First-principles data

fergusonite-type CaMoO4, Ge-on-Mo substitution, 1/4 substitution
functional: HISS
remark: doubtful
calculated widest gap near the Fermi level: 3.145 eV
experiment: undoped CaMoO4 (tetragonal scheelite, I41/a): band gap = 4.5 eV (single crystal, optical absorption)

cubic BaSnO3, Ca-on-Sn substitution, 1/8 substitution
functional: B3LYP
calculated widest gap near the Fermi level: 3.258 eV
calculated gap between filled and empty levels: 0.000 eV
experiment: undoped BaSnO3 (cubic perovskite, Pm-3m): band gap = 2.99 eV (single crystal, 297 K, indirect, optical transmission)

SrCu2O4 (I41/a), S substituting for O, 1 in 16
functional: r2SCAN
calculated widest gap near the Fermi level: 0.646 eV
calculated gap between filled and empty levels: 0.646 eV

kesterite-type Cu2ZnSnSe4
functional: HSE06
remark: doubtful
calculated widest gap near the Fermi level: 0.802 eV
experiment: band gap = 1.0 eV (kesterite, approximate value)

Pb3SnTe4 (Cmmm), neutral missing Pb atom (site 2 of 2), periodic cell with 32 atoms
functional: HSE06
calculated widest gap near the Fermi level: 0.856 eV
calculated gap between filled and empty levels: 0.000 eV

Cu3NbS3Se (R3m)
functional: AM05
calculated widest gap near the Fermi level: 1.569 eV
calculated gap between filled and empty levels: 1.569 eV

YVO3 (Pnma)
functional: r2SCAN
calculated widest gap near the Fermi level: 0.261 eV
calculated gap between filled and empty levels: 0.261 eV
experiment: band gap = 1.5 eV (orthorhombic perovskite, G-type spin and C-type orbital order, single crystal, 10 K, reflectivity with Kramers-Kronig analysis)

Cs2Li4AsSb (Pmm2)
functional: PBEsol
calculated widest gap near the Fermi level: 0.712 eV
calculated gap between filled and empty levels: 0.712 eV